[r2SCAN] Ti2Ge (#129) (remark: without LO-TO splitting): highest Γ-point phonon frequency = 358 1/cm
[PET-OMAD-S (machine-learned potential)] AgPSnS4 (#74) (remark: without LO-TO splitting): highest Γ-point phonon frequency = 364 1/cm
[PBEsol] In2GaN3 (Immm) (remark: without LO-TO splitting): highest Γ-point phonon frequency = 539 1/cm
[PET-OMat-S (machine-learned potential)] HfTi2N2 (#71), 7.5 GPa (remark: without LO-TO splitting): highest Γ-point phonon frequency = 623 1/cm
[rVV10] C24H12B2N4S4 (#2), 1 GPa (remark: without LO-TO splitting): highest Γ-point phonon frequency = 3141 1/cm
[r2SCAN] La6As2PSb3 (C2/m) (remark: without LO-TO splitting): highest Γ-point phonon frequency = 201 1/cm
[r2SCAN+U] La2Mo2O7 (Pnnm) (remark: has imaginary modes; without LO-TO splitting): highest Γ-point phonon frequency = 721 1/cm
[rVV10] carbon disulfide (CS2) (#167), 2 GPa (remark: without LO-TO splitting): highest Γ-point phonon frequency = 1528 1/cm; vs experimental value: CS2 (Cmce) at ambient pressure: highest zone-centre phonon 1530 cm⁻¹ (ATR infrared)
[r2SCAN] MgTiIrGa (#216) (remark: without LO-TO splitting): highest Γ-point phonon frequency = 341 1/cm
[PET-OMAD-S (machine-learned potential)] Ge4SnSe3Te2 (#160) (remark: without LO-TO splitting): highest Γ-point phonon frequency = 187 1/cm
[PBEsol] Y2Se2Te (#71) (remark: without LO-TO splitting): highest Γ-point phonon frequency = 198 1/cm
[r2SCAN] Y2Mn3NiSi4 (P-4m2) (remark: doubtful; without LO-TO splitting): highest Γ-point phonon frequency = 407 1/cm
[r2SCAN] CaMg2(PO4)2 (#147) (remark: without LO-TO splitting): highest Γ-point phonon frequency = 1197 1/cm
[BEEF-vdW] Ag2ZnGa (#65) (remark: without LO-TO splitting): highest Γ-point phonon frequency = 161 1/cm
[PET-MAD-S 1.6+D3(BJ) (machine-learned potential)] YPdP (#216) (remark: without LO-TO splitting): highest Γ-point phonon frequency = 206 1/cm
[LDA] Pt2Ag2Zn (I4/mmm) (remark: without LO-TO splitting): highest Γ-point phonon frequency = 231 1/cm
[SevenNet-0+D3(BJ) (machine-learned potential)] ZrN2O6F2 (#164) (remark: without LO-TO splitting): highest Γ-point phonon frequency = 1093 1/cm
[r2SCAN] Zn8SeTe7 (#156), ε_biax = -2% in the (10-10) plane (remark: without LO-TO splitting): highest Γ-point phonon frequency = 232 1/cm
[r2SCAN] foordite tin niobate (remark: without LO-TO splitting): highest Γ-point phonon frequency = 894 1/cm
[PBEsol+U] Cs2Pd3USe6 (#69) (remark: without LO-TO splitting): highest Γ-point phonon frequency = 256 1/cm
[LDA] RbCsBr2 (#166) (remark: without LO-TO splitting): highest Γ-point phonon frequency = 94 1/cm
[LDA] InGeTe2 (#166), +1% [1-100] uniaxial strain (remark: without LO-TO splitting): highest Γ-point phonon frequency = 149 1/cm
[GAM] Ba2Zn2AsSbF2 (#99), -1% [100] uniaxial strain (remark: without LO-TO splitting): highest Γ-point phonon frequency = 241 1/cm
[EAM (force field)] Co4Pd4PtCu4 (#87) (remark: without LO-TO splitting): highest Γ-point phonon frequency = 243 1/cm